In the lab, unstrained ScAs (Fm-3m) shows a band gap of 0 eV (metallic, no gap). rock-salt ScAs (+1.2% biaxial strain in the (001) plane) was studied in PBE, where its calculated VBM–CBM gap equals 0.00 eV.
Within PBEsol, Ba1 Cd3 F8 (space group Pm-3m) (remark: doubtful: the cell and its end members may not have kept one structure) is found to have a CdF2–BaF2 mixing energy (Fm-3m endmembers as reference) of 57.24 meV per atom.
Within r²SCAN, Ag2 Cs2 Te4 Zr1 (space group P4_2/mcm) is found to have a theoretical density of 5.31 g/cm³, a formation energy ΔE_cp relative to the most competing phases of -49 meV per atom and a cohesive energy E_c of 3.39 eV/atom.
Within PBEsol, Mg8S6TeSe (space group Pm) is found to have an ε(0) of 7.3.